Calculated properties

SCAN gives calcium nitride (Ca$_2$N) (R$\bar{3}$m, rhombohedral) an atomic volume of 23.7 Å^3/atom. Experimentally, it has a volume of 24.02 Å³/atom (298 K, diffraction).
r2SCAN predicts that sodium lithium gallium antimonide (NaLi$_2$GaSb$_2$) (Pmc2$_1$, orthorhombic) has an atomic volume of 22.8 Å^3/atom.
r²SCAN+U gives strontium molybdenum fluoride (SrMoF$_5$) (C2/c, monoclinic) an elastic constant C$_{46}$ of -8.7 GPa.
r²SCAN+U gives Na$_2$Ni(SeO$_3$)$_2$ (P$\bar{3}$, trigonal) a convex hull distance ΔE$_{hull}$ of 59 meV atom⁻¹ and a volumetric mass density of 4.05 g cm⁻³.
r2SCAN predicts that praseodymium neodymium niobium oxide (PrNdNb$_2$O$_8$) (I$\bar{4}$, tetragonal) has a distance between the nearest niobium and oxygen atoms of 1.87 angstrom, a distance between the nearest neodymium and oxygen atoms of 2.46 angstrom and a distance between the nearest praseodymium and oxygen atoms of 2.47 angstrom.
r²SCAN+rVV10 predicts that Ge4SiSe6 (Cc) (remark: elastically unstable) has a volumetric mass density of 4.37 g cm⁻³.
r2SCAN gives the (100) SiO$_2$ surface (I$\bar{4}$2d, tetragonal) a surface ionisation energy of 8.66 eV. In experiments on SiO2 (amorphous), the surface ionisation energy is 9.4 eV.
PET-OMat-S (machine-learned potential) predicts that zirconium ruthenium silicide (Zr$_2$Ru$_3$Si) (R$\bar{3}$m, rhombohedral) has a heat of formation of -0.59 eV/atom.
r2SCAN predicts that intermetallic MgNiAl$_3$ (P2$_1$/m, monoclinic) has a ρλ figure of merit along the worst transport axis of 16.3 ×10⁻¹⁶ Ω m².
r2SCAN gives magnesium platinum aluminum silicide (Mg$_4$Pt$_2$AlSi) (P$\bar{6}$m2, hexagonal) a density of states at the Fermi energy including spin-orbit interaction of 0.16 per eV per atom and an E$_{coh}$ (SOC) of 3.89 eV/atom.
r2SCAN gives intermetallic PdPtZn$_3$Sn$_2$ (P6$_3$/mmc, hexagonal) an Im ε$_{inter}$ at ħω = 0.5 eV of 69, an Im ε$_{inter}$ at ħω = 0.75 eV of 36, an Im ε$_{inter}$ at ħω = 1 eV of 21, an Im ε$_{inter}$ at ħω = 1.25 eV of 21, an Im ε$_{inter}$ at ħω = 1.5 eV of 25 and an Im ε$_{inter}$ at ħω = 2 eV of 18.
r²SCAN+rVV10 predicts that fcc Pt (100) on a cubic LaMg (100) substrate, coincidence cell 2 has a work of separation W$_{sep}$ of 4.69 J m⁻², a minimum interfacial distance of 2.86 angstrom and a work function of Pt minus that of LaMg of 3.27 eV.
r2SCAN gives intermetallic ZrCu$_2$Zn (P6$_3$/mmc, hexagonal) a N(E$_F$) of 0.52 per eV per atom.
r²SCAN+rVV10 predicts that N$_2$S$_3$Cl$_2$ (P2$_1$, monoclinic) has a nitrogen 2p occupation number per atom of 3.6, a centre of gravity of the occupied N 2p states with respect to the top of the valence band of -4.34 eV, a sulfur 3p occupation number per atom of 3.1, a centre of gravity of the occupied S 3p states with respect to the top of the valence band of -4.80 eV, a chlorine 3p occupation number per atom of 5.4 and a centre of gravity of the occupied Cl 3p states with respect to the top of the valence band of -1.52 eV.
r2SCAN predicts that Nb substituting for Ba in cubic BaSnO3 (Pm-3m) (1 in 8) (remark: doubtful) has a net spin magnetic moment per cell of 1.754 μB and a maximum spin magnetic moment on a single atom of 0.953 μB.
vdW-DF3-opt2 predicts that H5NBr2 (Imm2) (remark: without LO-TO splitting) has a highest optical phonon frequency at Γ of 3170 1/cm.
HSE06+D3(BJ) gives AsH$_3$ (Ama2, orthorhombic) a theoretical minimum direct band gap of 4.742 eV.
HSE06 gives Al on Ge's site in Be2Ge2AsP3 (C2) a (0/-) level relative to the valence band maximum of 0.04 eV and a (0/-) level's depth below the conduction band minimum of 1.45 eV.
Boltzmann equation in r²SCAN predicts that LaBiO3 (R3c) has a wave-like tunneling fraction of the lattice thermal conductivity at 300 K from the Boltzmann transport equation with r2SCAN of 14.65 %, a max/min LTC anisotropy at 300 K (DFT-r2SCAN + BTE) of 1.15, a lattice thermal conductivity along the least conductive direction at 300 K (BTE, r2SCAN) of 2.36 W/m·K, a mean phonon Γ/ω at 300 K (r2SCAN BTE) of 4.28 % and an isotropic average of the lattice thermal conductivity at 300 K at the r2SCAN level of 2.59 W/m·K.
r²SCAN+rVV10 predicts that the (110) C$_{12}$H$_{12}$Cl$_4$Cu$_2$N$_6$ surface (C2/c, monoclinic) (H-terminated, with H (out of CH$_2$), N, H, CH (out of CH$_2$), C and 2 C beneath) has a directionally averaged tensile surface stress of 0.1 N/m.
r2SCAN predicts that Zr6Ni16Ge7 (Fm-3m) has a distance between the nearest nickel and germanium atoms of 2.36 angstrom and a distance between the nearest zirconium and nickel atoms of 2.79 angstrom.
PBEsol predicts that Sb substituting for Ti in TiO2-II (Pbcn) (1 in 16) has a unit cell dimension a of 4.551 angstrom, a b-axis length of 5.511 angstrom, a unit cell dimension c of 4.908 angstrom, an average bond length at the dopant site (6 nearest neighbors) of 2.013 angstrom and a ΔV/V (per-atom volumes) of 1.184 %.
r²SCAN with the coupling to phonons predicts that Li3Sc5O8 (R-3m) has a γ (r2SCAN, with SOC correction if any) of 14.16 mJ/(mol K²).
r2SCAN gives rock-salt CaO (Fm-3m) a static dielectric constant κ of 14.0. Experiment gives it a static permittivity of 11.1 (infrared dielectric response).
r2SCAN gives intermetallic FeCoNi$_4$ (P2$_1$/m, monoclinic) an atomic volume of 10.8 Å^3/atom.
r2SCAN gives scandium rhodium phosphide (ScRhP) (P$\bar{6}$2m, hexagonal) a ratio of absorption cross-section to particle volume for a small sphere suspended in water at wavelengths of 400 to 700 nm of 11 μm²/μm³ and a ratio of absorption cross-section to particle volume for a small sphere suspended in water at wavelengths of 700 to 1350 nm of 5.4 μm²/μm³.
r²SCAN+rVV10 shifted to the HSE06 gap predicts that potassium thallium indium chloride (K$_3$TlIn$_2$Cl$_6$) (C2/m, monoclinic) has an optical absorption edge at 1 μm⁻¹ (direct transitions only) of 4.06 eV, a theoretical excess of the optical onset over the energy gap of 0.15 eV, an optical absorption edge at 10 μm⁻¹ (direct transitions only) of 4.29 eV, an α$_{dir}$(589 nm) of 0.00 per μm and an ideal solar conversion efficiency of a 0.5 micron thick PV cell without phonon-assisted absorption of 0.0 %.
r2SCAN predicts that Ti5Ru4Pd (P4/mmm) has an electric field gradient V$_{zz}$ at Pd of -1.47 ×10²¹ V/m², a Pd-site field-gradient asymmetry parameter of 0.00, a magnitude of the Pd quadrupole coupling constant of 23.5 MHz and a highest-frequency Pd NQR line of 7.06 MHz.
r2SCAN predicts that CuMg30AlO32 (P4/mmm) (at 300 K) has a lattice thermal conductivity of 21 W/m·K, a phonon thermal conductivity of the isotopically pure crystal of 22 W/m·K, a phonon thermal conductivity κ$_{ph}$ in grains of size 100 nm of 11 W/m·K, a lattice thermal diffusivity α$_L$ of 6.4 mm²/s, a C$_V$ of 3.30 MJ/(m³ K) and a heat-capacity-weighted relative anharmonic linewidth (% of phonon frequency) of 0.93.
r²SCAN+D3(BJ) predicts that tin platinum sulfide (SnPt$_4$S$_{10}$) (C2/m, monoclinic) (under 3 GPa pressure) has an atomic volume of 18.2 Å^3/atom.
HSE06 gives Hf$_2$GeN (P6$_3$/mmc, hexagonal) a mean density of states in a window of roughly ±0.2 eV centred on E$_F$ of 0.295 states/eV per atom.
r²SCAN+rVV10 gives BiPtTe (P213) a L* of 78, an a* coordinate in CIELAB color space of 2, a yellowness (b*) of -3 and a CIELAB chroma C* of 4.